Reported measurements

formula, source, unit cell volume [Å³]
"Zr6FeSn2 (P-62m, Z = 1, polycrystal, powder X-ray diffraction)", experimental, 191.8
"KCa2Fe4As4F2 (12442 type, I4/mmm, Z = 2)", experimental, 463.9
"KErP4O12 (P21, Z = 2, diffraction)", experimental, 492.6
"KIO4 (tetragonal, H0_4, I41/a, Z = 4)", experimental, 413.9
"Sm3Fe5O12 (garnet, Ia-3d, 160 atoms per cell)", experimental, 1967
"Ba3HoB3O9 (P63cm, 96 atoms per cell, diffraction)", experimental, 1354
"DyPdIn (Fe2P type, P-62m, 9 atoms per cell)", experimental, 190.5
"PrMnO3 (Pnma, 20 atoms per cell, diffraction)", experimental, 240.3
"NaCaAlH2OF6 (P21/c, Z = 4, diffraction)", experimental, 493.7
"HCN (P21/c, Z = 20, 153 K, diffraction)", experimental, 619.2
"Na3SbS4 (P-421c, Z = 2, 298 K, powder XRD)", experimental, 374.9
"Tb2O2Bi (ThCr2Si2 type, I4/mmm, Z = 2, polycrystal, powder XRD Rietveld)", experimental, 202.7
"ZnS (zincblende, F-43m, Z = 4, pure end member of linear composition fit)", experimental, 158.3
"H10C6O3 (P32, Z = 3, 180 K, diffraction)", experimental, 502
"Ce3S4 (Th3P4 type, I-43d, Z = 4)", experimental, 637.7
"Na2Nb4O11 (Cc, 68 atoms per cell, 300 K, diffraction)", experimental, 818.9